First-principles data

Ru2Si3 (Pbcn) by PBE0 → volume per atom 13.5 Å³/atom; vs measured: volume 13.45 Å³/atom (diffraction)
Sn2BaTe3 (#164), P3m1 site ordering, fraction of unlike pairs = 33% by r2SCAN meta-GGA → volume per atom 36.3 Å³/atom
W5Al2 (#166) by PET-MAD-S 1.6 (machine-learned potential) → volume per atom 15.6 Å³/atom
NaGeCl3 (#161) by mBEEF → volume per atom 30.5 Å³/atom
Cu2NaAsS4 (#121) by r2SCAN meta-GGA → volume per atom 20.0 Å³/atom
CoMoW2B3 (#63) by r2SCAN meta-GGA → volume per atom 10.2 Å³/atom
Y3Ni4Ga4 (Immm) by r2SCAN meta-GGA → volume per atom 17.5 Å³/atom
Ni2YGe2 (#139) by LAK → volume per atom 16.5 Å³/atom